DFT results

GeSi3 (P2/m), -1.5% biaxial strain in the (010) plane by PET-OMat-S (machine-learned potential) (remark: without LO-TO splitting) => maximum zone-center phonon frequency (no LO-TO splitting) 501 cm-1; vs experimental value: Si0.75Ge0.25 (diamond-type random alloy, Fd-3m): highest zone-centre phonon = 502 cm⁻¹ (film, 300 K, Raman scattering)
AgAuAl2O4 (P-6m2) by HSE06 hybrid DFT => calculated E<sub>g</sub> 1.49 eV
BeRb<sub>2</sub>Te<sub>2</sub> (Ibam) by r2SCAN+rVV10 => formation energy relative to the convex hull 0.0 meV/atom, atomisation energy per atom 3.08 eV per atom, calculated density 4.08 g/cc, formation energy per atom including spin-orbit coupling -0.959 eV per atom
GeAs<sub>3</sub> (R-3m), temperature: 300, bands: hse06 by Boltzmann transport at a constant relaxation time (r2SCAN's bands fitted to HSE06's, with spin-orbit coupling) => Seebeck coefficient α (no doping, 300 K) -15 uV/K